Simulation summary

[HSE] Ge₅Si (I4̄m2, No. 119), -0.8% (001) biaxial strain: atomic volume = 22.0 Å³/atom
[SevenNet-l3i5 (machine-learned potential)] Pb₄CoCuAg₂N₂ (I4/mmm, No. 139): atomic volume = 21.0 Å³/atom
[r²SCAN] SrAl₂TiO₆ (C2/c, No. 15): atomic volume = 13.2 Å³/atom
[SevenNet-0 (machine-learned potential)] Cs₂NiH₄ (I4/mmm, No. 139): atomic volume = 20.5 Å³/atom
[HSE] NbZr₂Zn₃ (P4/mmm, No. 123): atomic volume = 17.7 Å³/atom
[r²SCAN] Sr₂GeS₄ (Ama2, No. 40): atomic volume = 25.9 Å³/atom
[r²SCAN] La₁₄AlBi (P4/mmm, No. 123): atomic volume = 34.7 Å³/atom
[PET-OMAD-S (machine-learned potential)] ReAlPb (P4/nmm, No. 129): atomic volume = 18.7 Å³/atom
[GGA-PBEsol] Pd₂Cu₁₃ (P1̄, No. 2), -1.5% (001) biaxial strain: atomic volume = 11.7 Å³/atom
[r²SCAN] KAg₂AsO₄ (I4̄2m, No. 121): atomic volume = 15.3 Å³/atom [lab value: volume = 15.42 Å³/atom (293 K, diffraction)]
[PET-MAD-S 1.6 (machine-learned potential)] BeHgS₂ (P4̄m2, No. 115), -1.5% strain applied along the [001] axis: atomic volume = 19.4 Å³/atom
[r2SCAN+D4] galena (lead(II) sulfide): atomic volume = 26.3 Å³/atom [lab value: volume = 25.86 Å³/atom (120 K, diffraction)]
[r2SCAN+D4] MgZnSiAl₂ (I4mm, No. 107): atomic volume = 17.4 Å³/atom
[r²SCAN] Zr₆Ge₂Si (P6̄2m, No. 189): atomic volume = 20.2 Å³/atom
[HSE06+D3] nitrogen (C222₁, No. 20), under 2 GPa: atomic volume = 16.7 Å³/atom
[rVV10] TiSnPtS₆ (R3, No. 146), under 2 GPa: atomic volume = 20.3 Å³/atom
[HSE] YIrSi₃ (I4mm, No. 107): atomic volume = 16.9 Å³/atom
[r²SCAN] Li₃CuU₂Se₆ (P1̄, No. 2): atomic volume = 23.5 Å³/atom
[DFT-LDA] HgSc₂Hf₂N₃ (P6₃/mmc, No. 194): atomic volume = 13.3 Å³/atom
[r2SCAN+U+rVV10] Hg₂MnF₆ (P2₁/c, No. 14): atomic volume = 12.3 Å³/atom
[r²SCAN] Cs2Au3 (Immm): atomic volume = 31.7 Å³/atom
[GGA-PBEsol] Al5BiAs2Se3 (Pmm2): atomic volume = 25.4 Å³/atom
[r²SCAN] α-GeTe (R3m): atomic volume = 28.0 Å³/atom [lab value: GeTe (Fm-3m): volume = 26.81 Å³/atom (diffraction)]
[PET-MAD-S 1.6 (machine-learned potential)] MoAl₅ (P6₃22, No. 182): atomic volume = 15.1 Å³/atom [lab value: volume = 15.43 Å³/atom (diffraction)]
[r²SCAN] Ba₂AcZr₃AsO₈ (P4mm, No. 99): atomic volume = 16.8 Å³/atom
[r²SCAN] Sc4ZrO2N4 (C2/m): atomic volume = 12.3 Å³/atom
[r²SCAN] Y4P3S (I4/mmm): atomic volume = 22.4 Å³/atom
[r²SCAN] ZnTi6N4 (Cmcm): atomic volume = 11.2 Å³/atom
[HISS] Y₅NiSe₄ (I4/m, No. 87), +1.6% (001) biaxial strain: atomic volume = 24.3 Å³/atom
[HSEsol] wurtzite-derived Zn₂PN₃: atomic volume = 10.2 Å³/atom
[MACE-MPA-0 (machine-learned potential)] Al₈C₂S₇O (Cm, No. 8), +1.5% (010) biaxial strain: atomic volume = 19.4 Å³/atom
[r²SCAN] HfZrCu2SnSiP2 (Pmm2), 1 + 1 superlattice: atomic volume = 16.2 Å³/atom